Simulation summary

Within DFT (r2SCAN), CsCl-type MnV is found to have a volume per atom of 13.2 A^3/atom. In the lab, MnV (Pm-3m) shows a volume of 12.19 Å³/atom (diffraction).

monoclinic PbBa2GeO6 (P2_1) was studied in evGW0@PBEsol, where its calculated E_g (direct) equals 3.552 eV.

tetragonal ThCs2Br5Cl (I4mm) was studied in r2SCAN + SOC, where its hole-band spin splitting equals 6 meV, its valence-band spin-splitting constant equals 0.13 eV Å and its spin-splitting energy ΔE (CB) equals 0.00 meV.

Within r2SCAN+rVV10, a film of tetragonal ZnSiAs2(110) on tetragonal ZnGeP2(110) is found to have a work of separation W_sep of 1.98 J m-2, a minimum film–substrate interatomic distance of 2.25 Å and an interface dipole Δ of -0.13 eV.

Within r2SCAN+rVV10, Hg2Br3F (C2/m) is found to have an energy above the ground-state hull of 31 meV per atom, a cohesive energy of 1.93 eV atom⁻¹, a calculated density of 6.18 g/cm³ and a ΔH_f (incl. SOC) of -0.782 eV atom⁻¹.

Within DFT (r2SCAN), orthorhombic IrHoGe (Pnma) is found to have a worst-axis ρ_0λ of 39.0 ×10⁻¹⁶ Ω m².

Within DFT (r2SCAN), tetragonal GaPd2Sr5 (I4/mcm) is found to have an elastic stiffness constant C11 of 46.6 GPa, an elastic stiffness constant C12 of 25.5 GPa, an elastic stiffness constant C13 of 20.4 GPa, an elastic stiffness constant C33 of 45.6 GPa, an elastic stiffness constant C44 of 18.4 GPa and an elastic stiffness constant C66 of 20.7 GPa.

Within r2SCAN+rVV10, a neutral Mn-site vacancy in tetragonal AlAu5Mn (P4/mmm) (relative to the pure elements, supercell of 28 atoms) is found to have a defect formation energy of 1.21 eV.

Within hybrid DFT (HSE06), monoclinic Sc6SbAs2Se3 (C2/m) is found to have a calculated electronic band gap of 0.00 eV.

monoclinic KCs2BO3 (C2) was studied in DFT (r2SCAN), where its average Bader charge of Cs equals 0.83 e, its average Bader charge of K equals 0.82 e, its average Bader charge of B equals 2.36 e and its average Bader charge of O equals -1.61 e.

The (111) surface plane of orthorhombic Rh2YB2 (Fddd) was studied in DFT (r2SCAN), where its E_vac − E_F equals 3.41 eV.

Fe3Cu (Cmmm) was studied in DFT (r2SCAN), where its ⟨V_Bader⟩(Fe) equals 11.6 Å^3 and its ⟨V_Bader⟩(Cu) equals 12.1 Å^3.

Within r2SCAN+rVV10, orthorhombic SnAg2RaSe4 (I222) is found to have an electron effective mass along [100] of 0.19 m0, an effective mass of electrons along the crystallographic b axis of 0.29 m0 and an electron m* (∥ c) of 0.41 m0.

Within DFT (r2SCAN), tetragonal CuZr4Hf (P4/mmm) is found to have an optical absorption per unit volume of a small spherical particle in water between 400 and 700 nm of 17 μm²/μm³ and an optical absorption per unit volume of a small spherical particle in water between 700 and 1350 nm of 4.2 μm²/μm³.

Within DFT (r2SCAN), trigonal rubidium indium molybdate (P-3m1) is found to have an average Bader charge of Rb of 0.90 e, an average Bader charge of In of 2.13 e, an average Bader charge of Mo of 2.74 e and an average Bader charge of O of -1.06 e.

Within DFT (r2SCAN), BaIrCuGa2 (P4/mmm) is found to have a mean imaginary part of the interband dielectric function from 800 to 2500 nm of 2.8.

trigonal In4NP2Sb (P3m1) (ordered P3m1 structure with 40% unlike-atom pairs) was studied in DFT (PBEsol), where its N(E) within ~0.4 eV of E_F equals 0.129 states/eV per atom.

Conduction-band electrons in monoclinic Ba3Si2P4 (C2/c) was studied in r2SCAN + SOC (remark: The undoped crystal's own electrons and holes change the coefficient by 10 μV/K or more up to 10¹⁸ per cm³ at 900 K, and the second set's often at heavier doping and lower temperature too. Those values hang on the gap, and on giving electrons and holes the same relaxation time. r2SCAN usually makes a gap too narrow. HSE06 gives these bands a gap of 1.24 eV), where its Seebeck coefficient α for a doping density of 1e+18/cm³ at 300 K equals -426 μV/K, its Seebeck coefficient α for a doping density of 1e+19/cm³ at 300 K equals -234 μV/K, its Seebeck coefficient α for a doping density of 1e+20/cm³ at 300 K equals -84 μV/K and its Seebeck coefficient α for a doping density of 1e+21/cm³ at 300 K equals -35 μV/K.

Within DFT (r2SCAN), trigonal Ga2Ir2MgSr (P-3m1) is found to have a shear elastic modulus of 45.2 GPa, an elastic modulus (E) of 116 GPa, a transverse contraction ratio of 0.28, a calculated density of 8.98 g/cm³, a bulk modulus of 83.9 GPa and a universal elastic anisotropy (A_U) of 0.89.

monoclinic VCrSe5 (P2_1/m) was studied in r2SCAN+rVV10, where its density of electronic states at ε_F equals 0.28 per eV per atom.

orthorhombic PuInSc2O8 (Cmmm) was studied in DFT (r2SCAN), where its electron m* (∥ c) equals 5.6 m0, its effective mass of electrons along the crystallographic b axis equals 43 m0 and its electron effective mass along [100] equals 45 m0.

Within DFT (r2SCAN), trigonal CoLiK2H6 (P-3m1) is found to have an elastic stiffness constant C11 of 47.2 GPa, an elastic stiffness constant C12 of 13.4 GPa, an elastic stiffness constant C13 of -3.1 GPa, an elastic stiffness constant C33 of 70.7 GPa, an elastic stiffness constant C44 of 6.1 GPa and an elastic stiffness constant C14 of 1.9 GPa.

Within a photovoltaic cell's simulation (drift-diffusion, with HSE06's gap and AMSET on r2SCAN's bands), Ag2I3Br (P21/m) is found to have a η_PV (638 nm laser illumination) of 25.8 %, a PV cell fill factor under monochromatic laser light at 638 nm of 71 %, a short-circuit current density J_sc normalized to laser irradiance at 638 nm of 485 mA/W and an open-circuit voltage under 638 nm laser illumination of 0.75 V.

Within DFT (r2SCAN), orthorhombic Y2CaS4 (Cmcm) is found to have a m_e* of 0.61 m0.

A vacancy of Ge next to interstitial O in zinc-blende SiGe (F-43m) (an ordered alloy) was studied in hybrid DFT (HSE06) (remark: the host may rearrange around v_Ge–O_i(-1); v_Ge–O_i(-2) can rearrange into a lower defect; the host may rearrange around v_Ge–O_i(-2); v_Ge–O_i can rearrange into a lower defect), where its ε(−/2−) − E_v equals 0.82 eV and its E_c − ε(−/2−) equals 0.28 eV.

C6H7N3 (P21/c) was studied in r2SCAN+rVV10, where its elastic stiffness constant C11 equals 16.2 GPa, its elastic stiffness constant C12 equals 4.5 GPa, its elastic stiffness constant C13 equals 11.7 GPa, its elastic stiffness constant C22 equals 26.5 GPa, its elastic stiffness constant C23 equals 8.4 GPa and its elastic stiffness constant C33 equals 29.1 GPa.

orthorhombic thallium pentaphosphide (Pmc2_1) was studied in DFT (r2SCAN), where its bulk modulus B_0 equals 24 GPa.

hexagonal AlZr2O (P6_3/mmc) was studied in DFT (PBEsol), where its electrical resistivity at 300 K equals 86.8 uOhm cm.

monoclinic SnHfS3 (P2_1/m) was studied in r2SCAN+rVV10, where its volume per atom equals 23.9 A^3/atom. In the lab, SnHfS3 (Pnma) shows a volume of 23.42 Å³/atom (diffraction).

ZnMn3O7 (R-3) was studied in DFT (r2SCAN), where its calculated density equals 4.86 g/cm³, its energy above the convex hull of competing phases equals 27 meV per atom and its cohesive energy equals 4.76 eV atom⁻¹.

The (111) surface plane of orthorhombic InCa3N3 (Cmcm) (terminated by Ca over CaN, from the bulk band edges) was studied in DFT (r2SCAN), where its surface ionization energy equals 2.77 eV.

RbLaMnWO6 (P21) was studied in r2SCAN+U, where its Curie–Weiss temperature equals -24 K.